1. HfMoSe₂Te₂ (space group P6̄m2): LDA ΔE_f -0.55 eV/atom
2. Al₃AsSe₄Zn (space group P1): PET-MAD-S 1.6+D3(BJ) (machine-learned potential) wavenumber of the lowest-lying optical phonon at the Brillouin zone centre (negative if imaginary) 90.48 cm-1
3. MgAl₂S₄ (magnesium thioaluminate) (space group P3̄m1): r2SCAN+rVV10 D_calc 2.39 g/cm^3, E_hull (compound itself excluded from the hull) 36 meV/atom, cohesive energy 4.46 eV/atom
4. BaAg3Ge (space group I4mm): r²SCAN (remark: metallic, and in good metals electrons carry most of the heat) Pugh's ratio B/G 3.37, P-wave velocity V_P 3.30 km/s, transverse elastic wave velocity v_t 1.52 km/s, mean sound velocity v_m 1.72 km/s, Debye temperature θ_D 177 K, amorphous limit of the lattice thermal conductivity 0.43 W/m-K
5. NiInBi (space group F-43m): HSE06 theoretical electronic band gap E_g with SOC included 0.00 eV
6. Ca2Ir2Zn3Sn (space group Cm): r²SCAN N(E_F) 0.50 per eV per atom
7. BaSnTe₃ (space group C2/m): r2SCAN+rVV10 shifted to the HSE06 gap theoretical optical absorption onset relative to E_g 0.28 eV, energy at which direct absorption first reaches 10 per micrometre 1.59 eV, coefficient of direct absorption for 589 nm light 24 per μm, theoretical maximum power conversion efficiency of a 0.5 μm thick solar cell from direct absorption 24.6 %
8. TiNiGa (space group I4mm): optPBE-vdW volume per atom 14.0 A^3/atom; vs expt.: TiNiGa (P-62m): volume 14.08 Å³/atom (diffraction)
9. Au₂O₅Ru (space group C2/m): r²SCAN maximum local magnetic moment 0.61 Bohr magnetons, saturation magnetisation μ_0M_s 0.00 T, ferromagnetic stabilization energy relative to the lowest competing magnetic order -58 meV per magnetic atom
10. Y2IrO6 (space group P21/c): r²SCAN root-mean-square displacement of Y along one axis at 0 K 0.038 Å, root-mean-square displacement of Ir along one axis at 0 K 0.028 Å, root-mean-square displacement of O along one axis at 0 K 0.056 Å
11. amorphous HfSiO4, Cl on O's site, mean over sites: HSE06 (remark: this method failed its lab check; a learned potential made the glass; the carrier often lies away from the defect) transition level ε(0/1-) measured from the VBM 3.59 eV, transition level ε(0/1-) measured down from the CBM 2.35 eV, transition level ε(1+/1-) measured from the VBM 4.26 eV, transition level ε(1+/1-) measured down from the CBM 1.67 eV
12. Au₃IrMg₄ (space group P4/mmm): r²SCAN per-atom electron population of the occupied Ir(5d) states 8.6, occupied Ir 5d band center relative to the Fermi level -2.15 eV, per-atom electron population of the occupied Au(5d) states 9.8, occupied Au 5d band center relative to the Fermi level -5.05 eV
13. NaFeF₃ (sodium iron trifluoride) (space group Cmcm), at 300 kelvin: r2SCAN+U lattice heat conductivity 2.4 W/m-K, isotopically pure lattice thermal conductivity 2.4 W/m-K, phonon thermal conductivity for a grain size of 100 nm 2.2 W/m-K, phonon thermal diffusivity 0.78 mm²/s, C_V 3.13 MJ/(m³ K), heat-capacity-weighted relative anharmonic linewidth (% of phonon frequency) 6.1
14. AgGaSe2O8 (space group C2/m): LDA effective mass of electrons 0.40 m_0
15. R-diniobium pentoxide, vacant O site, Wyckoff 4i, x = 0.15, y = 0, z = 0.51, growth conditions giving the defect its lowest formation energy: r2SCAN with HSE06 band edges (remark: further charges may be stable) defect formation energy ΔH_D,q (q = +2, E_F = E_V) -5.03 eV, defect formation energy ΔH_D,q (q = +1, E_F = E_V) -1.70 eV
16. B₄BaHf₂O₁₂Pb (space group R3̄), temperature: 300: Boltzmann equation in PET-MAD, on a structure that the potential relaxed and DFT didn't ratio of coherences' conductivity κ_C to total lattice thermal conductivity at 300 K (Boltzmann equation, machine-learned force field) 27.07 %, fraction of the scattering of heat-carrying phonons arising from four-phonon (4ph) processes at 300 K in a Boltzmann transport calculation with a machine learning interatomic potential (MLIP) 18.2 %, phonon mean free path at which the normalized cumulative κ_L reaches 0.5 (BTE with an MLFF, T = 300 K) 4.7 nm, MLIP lattice thermal conductivity in the a direction at 300 K from the phonon BTE 1.87 W/m-K, κ_ph,b (300 K, MLIP + BTE) 1.87 W/m-K, lattice thermal conductivity along [001] at 300 K obtained by solving the BTE with MLIP force constants 1.19 W/m-K